DFT results

rhombohedral MgVO3 (R-3, rhombohedral), non-spin-polarized / HSE06 hybrid DFT / density of states within about 0.4 eV of the Fermi level 0.427 states/eV per atom / energy relative to the ferromagnetic start 1011 meV per V atom
hexagonal ScBeZn (P-6m2, hexagonal) / r2SCAN meta-GGA / formation energy -0.23 eV/atom
monoclinic W2Rh3Ir3 (Pm, monoclinic) / r2SCAN meta-GGA / mean Bader charge (W) 1.24 e / mean Bader charge (Rh) -0.26 e / mean Bader charge (Ir) -0.56 e
tetragonal TiTaSi (P4/nmm, tetragonal) / r2SCAN meta-GGA / lowest optical phonon at the zone centre (negative if imaginary) 136.8 cm⁻¹
B2 ScIr (Pm-3m, cubic) / MACE-MPA-0 (a learned potential that was trained on PBE), at its own relaxed structure and not DFT's / volume 16.8 Å³/atom [experimental value: volume = 16.48 Å³/atom (diffraction)]
NaH2As3O9 (P-1) / r2SCAN meta-GGA / energy above hull 0.0 meV/atom / cohesive energy 4.01 eV/atom / density 3.75 g/cm³
zinc-blende GaAs (F-43m), interstitial W / r2SCAN with HSE06 band edges / zero phonon line (hole capture at charge 0) 0.85 eV / relaxation energy (hole capture at charge 0) 0.18 eV / mean phonon energy (hole capture at charge 0) 20 meV / lower bound on the Huang Rhys factor (hole capture at charge 0) 9.1 / classical barrier to nonradiative capture (hole capture at charge 0) 0.61 eV / emission peak if radiative (hole capture at charge 0) 0.67 eV
monoclinic SrCa3Ni2 (C2/m, monoclinic) / r2SCAN+rVV10 / log moment slope with log volume 2.00 / hydrostatic bulk modulus 20.8 GPa
CuPt-ordered Ga2AsP, Ga vacancy (V_Ga), 3a site at x = 0, y = 0, z = 0, growth conditions giving the lowest defect formation energy / r2SCAN with HSE06 band edges (remark: further charges may be stable) / formation energy with Fermi level at valence band top (charge -3) 5.04 eV
tetragonal Ba2Pt3PdZn4 (P-4m2, tetragonal) / vdW-DF-cx / density of states within about 0.4 eV of the Fermi level 0.344 states/eV per atom
cubic BaSr3O4 (Pm-3m, cubic), P = 8 GPa / r2SCAN meta-GGA (remark: without LO-TO splitting) / highest zone-center phonon 334 cm-1
BaAl5 (P6/mmm), on the lattice of BaGa5 / HSE06 hybrid DFT / density of states within about 0.2 eV of the Fermi level 0.425 states/eV per atom